Calculated properties

formula	space group	case	method	remark	result	measured
Cu2CeTlF8	No. 97	-	r²SCAN+U	-	average partial charge on thallium by Bader partitioning 0.91 e; average partial charge on cerium by Bader partitioning 2.46 e; average partial charge on copper by Bader partitioning 1.35 e; average partial charge on fluorine by Bader partitioning -0.76 e	-
AgPdI3O9	No. 2	-	r2SCAN	-	EFG tensor eigenvalue Vzz for Ag 6.77 ×10²¹ V/m²; (Vxx − Vyy)/Vzz at the Ag site 0.63	-
InAsS3	No. 36	-	r²SCAN+SOC	The undoped crystal's own electrons and holes change the coefficient by 10 μV/K or more up to 10¹⁸ per cm³ at 900 K, and the second set's often at heavier doping and lower temperature too. Those values hang on the gap, and on giving electrons and holes the same relaxation time. r2SCAN usually makes a gap too narrow. HSE06 gives these bands a gap of 1.48 eV	intrinsic thermopower at 600 K with a scattering rate proportional to the density of states -794 uV/K; intrinsic thermopower at 900 K with a scattering rate proportional to the density of states -532 uV/K	-
LaMnN2	Pmmn	-	r2SCAN	-	B/G 1.75; longitudinal wave velocity 6.48 km/s; vt 3.69 km/s; mean acoustic wave velocity 4.10 km/s; Debye temperature TD 514 K; minimal lattice thermal conductivity (k_min) 1.4 W m⁻¹ K⁻¹	-
Mg3MnTa3N8	R-3m	-	r2SCAN	-	partial DOS of Mn 3d states at EF per eV and Mn atom 0.21; partial DOS of Ta 5d states at EF per eV and Ta atom 0.47; partial DOS of N 2p states at EF per eV and N atom 0.073	-
SrMg2As2	P-3m1	Al on Mg's site, in the growth that favours it most	r²SCAN+rVV10 with HSE06 band edges	further charges may be stable	energy of formation for net charge +1 with the electron chemical potential at the VBM -1.01 eV; energy of formation for net charge 0 with the electron chemical potential at the VBM 0.91 eV	-
GaI3O9	No. 173	hydrogen interstitial, in equilibrium with the phases into which the crystal would decompose	r²SCAN with HSE06 band edges	-	energy of formation for net charge +1 with the electron chemical potential at the VBM -1.67 eV; energy of formation for net charge 0 with the electron chemical potential at the VBM 1.70 eV; energy of formation for net charge -1 with the electron chemical potential at the VBM 4.83 eV	-
LiPbCeSe3	P21/m	-	r²SCAN+rVV10	-	ΔHf -1.44 eV atom⁻¹	-
SrAg2GeS4	I-42m	-	r2SCAN	-	volume per atom 22.6 A^3/atom	-
FeAgRbCl5	No. 15	-	r²SCAN+U+rVV10	-	effective hole mass along the crystallographic c axis 1.1 m_e; effective mass of holes in the b direction 14 m_e; effective mass of holes normal to the (100) plane 26 m_e	-
Y3Ru2Zn4	C2/m	+3% biaxial strain in the (001) plane	vdW-DF3-opt1	-	computed electronic band gap 0.00 eV	-
Pd3Ni4W	No. 139	-	r2SCAN	-	N(EF) 0.67 per eV per atom	-
IrO3F	No. 2	-	r²SCAN+rVV10	-	mass density 6.61 g/cm³; E_hull (compound itself excluded from the hull) 39 meV/atom; energy of cohesion 4.26 eV atom⁻¹	-
TiSiO4	F-43m	neutral O vacancy, 24-atom cell, from the pure elements	LDA	doubtful: it includes the strain energy of another functional's geometry	ΔEf 6.15 eV	-
MgBa2B2O6	No. 166	-	HSE06	-	computed electronic band gap 6.64 eV	-
C6H12MnN8O4	P-1	-	r²SCAN+rVV10	-	dE_g/dP -31.8 meV/GPa; computed band gap volume deformation potential 0.62 eV; computed aV (lowest direct gap) 0.75 eV; logarithmic derivative of the magnetic moment with respect to volume 0.00; incompressibility K 19.5 GPa	-
Al3PAs2	No. 156	-	PBEsol	-	lowest zone-center optical phonon frequency (negative if imaginary) 45.53 cm⁻¹; ε∞ (isotropic average) 9.117; isotropically averaged refractive index n(λ → ∞) 3.019	-
Ga2Ir3Sr	No. 191	+3.38% shear strain between [1-100] and [11-20]	SG4	-	strain energy 5.257 meV/atom; τ 2.815 GPa	-
Sb2S3O12	No. 14	vacancy on the oxygen sublattice, site 4e at 0.21 0.06 0.07	DD-RSH-CAM	-	transition level (+2/0) above Ev 3.10 eV; transition level (+2/0) below Ec 4.12 eV	-
NpCu2Ge2	I4/mmm	-	r2SCAN	-	free-carrier plasma frequency 3.78 eV; r.m.s. Fermi speed 6.00 ×10⁵ m/s; interconnect figure of merit ρλ 21.5 ×10⁻¹⁶ Ω m²; minimum unscreened plasma frequency 3.45 eV; largest principal value of ωp 3.93 eV; figure of merit ρλ along the optimal transport axis 20.9 ×10⁻¹⁶ Ω m²	-
rhombohedral LaAlO3	R-3c	-	r2SCAN	-	peak center of the strongest Raman line 152 cm⁻¹; percent of the area under the Raman spectrum due to the strongest band 92; absolute Raman scattering efficiency of the strongest line 130 ×10⁻⁹ per cm per sr; differential Raman cross section per unit volume summed over all lines 140 ×10⁻⁹ per cm per sr; average electronic contribution to the dielectric constant 4.40	electronic permittivity = 4.51 (perovskite, single crystal, FTIR reflectivity with factorized TO-LO fit)
IrCoTiSi	No. 216	-	r2SCAN	-	energy above the convex hull 24 meV/atom; energy of cohesion 6.09 eV atom⁻¹; mass density 10.4 g/cm³; formation energy per atom including spin-orbit coupling -0.787 eV atom⁻¹	-
(111) Pd5B2 surface	No. 15	-	r2SCAN	-	E_surf 1.68 J/m²	-
(NH4)2Zn(H2P2O7)2·2H2O	No. 2	-	r²SCAN+rVV10 shifted to the HSE06 gap	-	direct-transition absorption onset at α = 1 × 10⁴ cm⁻¹ 8.04 eV; computed absorption onset energy minus bandgap 0.86 eV; direct-transition absorption onset at α = 10 × 10⁴ cm⁻¹ 9.17 eV; 589 nm absorption coefficient due to k-conserving transitions 0.00 per μm; photovoltaic efficiency limit of a 0.5 μm film from direct optical transitions 0.0 %	-
Cmcm TiSi2(010) on top of P6_3mc AlN(10-10)	-	-	r²SCAN+rVV10 with HSE06 band edges	this method failed a lab check: a barrier's change between two metals on one substrate	Schottky barrier to the conduction band 1.98 eV; Schottky barrier to the valence band 3.66 eV	-
BiSnAu2	No. 166	-	r2SCAN	-	density of states at the Fermi level with spin-orbit coupling 0.44 per eV per atom	-
Nb3Mo5	P-4m2	-	PBEsol	-	volume per atom 16.0 A^3/atom	-
GaIrZr4	No. 124	-	r2SCAN	-	logarithmic derivative of the magnetic moment with respect to volume 12.5	-
AuTi4SiN2	No. 187	-	r2SCAN	-	partial DOS of Ti 3d states at EF per eV and Ti atom 0.60; partial DOS of Au 5d states at EF per eV and Au atom 0.16; partial DOS of Si 3p states at EF per eV and Si atom 0.18; partial DOS of N 2p states at EF per eV and N atom 0.044	-
BaYCuTe2Se	Cmcm	N on Te's site, in the growth that favours it most	r²SCAN+rVV10 with HSE06 band edges	further charges may be stable	defect formation enthalpy with the Fermi energy at midgap 2.81 eV	-
CrCuGeS4	No. 74	-	r2SCAN	-	energy above the convex hull 0.0 meV/atom; energy of cohesion 3.95 eV atom⁻¹; mass density 4.30 g/cm³	-
InCu2Pd4Y	No. 166	-	r2SCAN	-	mass density 9.706 g/cm³; ⟨dNN⟩ 2.693 Å; length of lattice vector a 4.482 Å; c-axis lattice parameter 22.32 Å; mean bond length between the In site and its 8 nearest neighbours 2.707 Å	-